crystal, space group, system, theory, remark, result, experiment
Fe3Pt, "Pm-3n, #223", transition: Curie, PBE force theorem, -, Curie-Weiss temperature Θ_CW from force-theorem exchange parameters 1753 K; energy width of the spin-wave dispersion within the force-theorem approach 503 meV; D_sw (magnetic force theorem) 524 meV Å², -
Be7LiOs2Si2, "R3m, #160", -, DFT (r2SCAN), -, density ρ 7.59 g/cm3; formation energy with respect to competing phases 127 meV per atom; cohesive energy 4.70 eV per atom; total DOS at the Fermi energy 0.25 per eV per atom, -
SI2Cl2, C2/c, -, "a learned potential, harmonic, on a structure that the potential relaxed and DFT didn't", -, "lowest Γ-point optical phonon frequency from a machine-learned potential (negative if imaginary) 14 cm-1; MLIP highest zone-center phonon frequency without the non-analytical correction 527 cm-1; lowest vibrational wavenumber among modes that double the unit cell (machine-learned force field, negative when imaginary) 9 cm-1; most negative phonon frequency (MLIP, 0 if no imaginary modes) -14 cm-1; MLIP maximum phonon frequency 530 cm-1", -
ordered Ga0.5Al0.5N, "P4/mmm, #123", -, DFT-PBEsol, -, computed minimum direct band gap 2.212 eV, -
InGaN2, R3m, +3% uniaxial strain along [0001], DFT-PBEsol, -, bulk elastic modulus 142 GPa, -
chalcopyrite-type LiN2P, -, -, DFT-PBE, -, average volume per atom 9.6 Å3/atom, volume 9.31 Å³/atom (diffraction)
LiBO2, P21/c, -, DFT (r2SCAN), -, ε_inf 2.50; lowest optical phonon frequency at Γ 102 cm-1; highest zone-centre vibrational frequency including the LO shift 1603 cm-1, -
beryllium silicon nitride, "Cm, #8", -, DFT (r2SCAN), -, formation energy from the elements -1.36 eV per atom, -
AlAsGaSb, "Pmm2, #25", -, DFT (LDA), -, G_H 37.34 GPa; Young's modulus E in the Hill approximation 93.66 GPa, -
cubic perovskite cesium calcium fluoride, "Pm-3m, #221", -, DFT-PBEsol, -, "frequency of the lowest Γ-point optical mode (negative values denote imaginary frequencies) 87.43 cm-1; lattice thermal conductivity at room temperature, averaged over x, y and z 2.538 W/(m·K); Tr(κ_L)/3 at room temperature with zero isotopic mass variance 2.550 W/(m·K)", -
LiNb2O5, "Cmcm, #63", -, DFT (r2SCAN), -, ratio of the second-largest to the largest principal plasma energy 0.23; average interband ε_2 from 800 to 2500 nm 9.3; spectrally averaged (700–1350 nm) volume-normalised absorption of a small nanosphere in water 25.0 μm² per μm³; spectrally averaged (400–700 nm) volume-normalised absorption of a small nanosphere in water 4.6 μm² per μm³, -
α-PbSnF4, P4/nmm, -, hybrid DFT (HSE06), -, computed energy band gap 4.41 eV, "PbSnF4 (fluorite, Fm-3m): band gap 3.5 eV (quenched to room temperature)"
ordered NbSe1.5S0.5, "P3m1, #156", -, optB86b-vdW, -, average volume per atom 20.9 Å3/atom, -
YInN2, R-3m, -, PET-OMat-S+D3(BJ) (machine-learned potential), -, elastic tensor component C44 91.60 GPa; ν_VRH 0.250; polycrystalline longitudinal sound velocity 6.427 km s⁻¹; S-wave velocity of the polycrystalline material 3.710 km s⁻¹; Debye temperature from elastic constants 514.5 K, -
UNiGe, Imm2, -, DFT (r2SCAN), -, average volume per atom 18.3 Å3/atom, -
Co4O8Rb3, "P1, #1", -, r²SCAN+U, -, average volume per atom 17.1 Å3/atom, -
BaLaCo4P4, P4/mmm, -, DFT (r2SCAN), -, density ρ 6.23 g/cm3; formation energy with respect to competing phases 6 meV per atom; cohesive energy 4.77 eV per atom; total DOS at the Fermi energy 0.46 per eV per atom, -
Pd2SbSc, "Fm-3m, #225", (110) facet, r²SCAN+rVV10, -, work function φ 4.15 eV, -
zinc-blende ZnS, F-43m, -3% uniaxial strain along [001], Stillinger-Weber (force field), -, average volume per atom 19.6 Å3/atom, unstrained ZnS (F-43m): volume 19.84 Å³/atom (diffraction)
mercury gallium selenide, "I-42m, #121", -, DD-r²SCANH with spin-orbit coupling, -, E_g^dir − E_g (DD-r2SCANH) 0.00 eV, -
BrN3Sr2U, "P-6m2, #187", temperature: 300, Boltzmann equation in PBEsol, -, "isotropic average of κ_ph at room temperature from the Peierls-Boltzmann equation at the PBEsol level 4.57 W/(m·K); lattice thermal conductivity along the least conductive direction at room temperature (BTE, PBEsol) 1.81 W/(m·K); max/min anisotropy ratio of κ_lat at room temperature from Boltzmann transport calculations using the PBEsol functional 3.28; PBEsol-BTE average phonon linewidth normalized by frequency at room temperature 1.8 %; relative contribution of phonon coherences to the lattice thermal conductivity at room temperature (BTE, PBEsol) 2 %", -
BrOOs, "Pmmn, #59", -, r²SCAN+D3, -, maximum on-site magnetic moment 0.54 μB; magnetization 0.00 T; absolute spin polarisation at the Fermi level 0.0 %; energetic preference for ferromagnetism over the lowest-lying alternative ordering -2 meV per magnetic atom, -
Li2Na2SeTe, "R3m, #160", "(11-20) facet, 7.1 Å film", r²SCAN+D3(BJ), doubtful: it includes the strain energy of another functional's geometry, surface energy σ 0.42 J/m², -
Cu4PdZn2, "C2/m, #12", -, DFT (r2SCAN), -, total magnetic moment per atom 0.00 Bohr magnetons per atom, -
ZrGa3, I4/mmm, -, "phonons alone in r²SCAN, at 300 K", -, "electron λ_mfp (300 K, r2SCAN) 11.8 nm", -
Ga3InZn, "I4mm, #107", -, PBEsol with the coupling to phonons, -, electronic heat capacity coefficient γ_el 7.77 mJ/(mol K²), -
AcCrO3, "Pm-3m, #221", -, r²SCAN+U, -, formation energy from the elements -3.20 eV per atom, -
InO6Pb2Sb, "R3, #146", -, DFT (r2SCAN), -, largest principal effective mass of holes 2.63 m_0; VB1–VB2 splitting at the VBM 0.22 eV; minimum energy separation to the next conduction band for states near the CBM 3.96 eV; minimum energy spacing between the highest and second-highest valence bands near the band edge 0.05 eV; absolute CBM offset between spin channels 0.00 eV; splitting between the spin-up and spin-down valence band maxima 0.00 eV, -
Pd2SBr2, I41/amd, -, r²SCAN+rVV10, -, density ρ 4.70 g/cm3; formation energy with respect to competing phases 62 meV per atom; cohesive energy 3.35 eV per atom, -
GaLiMgO6Te, "R3, #146", -, hybrid DFT (HSE06), -, average volume per atom 10.0 Å3/atom, -
orthorhombic germanium monosulfide, "Pnma, #62", "freestanding sheet, 1 layer", rev-vdW-DF2, -, cleavage energy E_cl 0.51 J/m², -
N4NbZr3, "Pm-3m, #221", -, LAK, doubtful: it includes the strain energy of another functional's geometry, formation energy from the elements -1.62 eV per atom, -